Simulation summary

* SrPb2Te3 in P-3m1, in the SrSn2Te3 lattice: HSE12 computed smallest direct gap 1.825 eV, hole mass (harmonic mean over directions) 0.227 m_e, shear modulus (Hill average) 26.10 GPa, Young's modulus (Hill average) 66.26 GPa, elastic constant C11 80.58 GPa, elastic constant C12 23.64 GPa
* ULa2O6(11-20) surface in P-3m1, 3.9 Å slab: HSE computed smallest direct gap 3.928 eV
* PtSiS in Pca21: DD-r2SCANH computed smallest direct gap 2.278 eV
* Mg2GeSe4 in I-42m: MS-PBEl computed smallest direct gap 2.693 eV [experiment: Mg2GeSe4 (orthorhombic, Pnma): band gap = 2.02 eV (single crystal)]
* Hg2Be3S4Se in I-4m2: HSE computed smallest direct gap 2.404 eV
* fergusonite LuNbO4 in C2/c, +0.8% [100] uniaxial strain: DD-r2SCANH computed smallest direct gap 6.135 eV
* InSb3S3Te3 in Pm: evGW0@r2SCAN computed smallest direct gap 0.909 eV
* BaSrZr2O6 in Imm2, on the lattice of BaSrPb2O6: LMBJ computed smallest direct gap 4.371 eV
* CdZrSeO6 in P312: B1WC computed smallest direct gap 3.155 eV
* Li6UO6 in R-3m, +2% biaxial strain in the (0001) plane: HSE computed smallest direct gap 4.051 eV
* 2H-GaP, +1.6% [11-20] uniaxial strain: DD-RSH-CAM computed smallest direct gap 2.033 eV [experiment: GaP (wurtzite, P63mc): band gap = 2.13 eV (nanostructure, 4 K)]
* LaScCu2O2Te2 in P4mm: HSE computed smallest direct gap 1.822 eV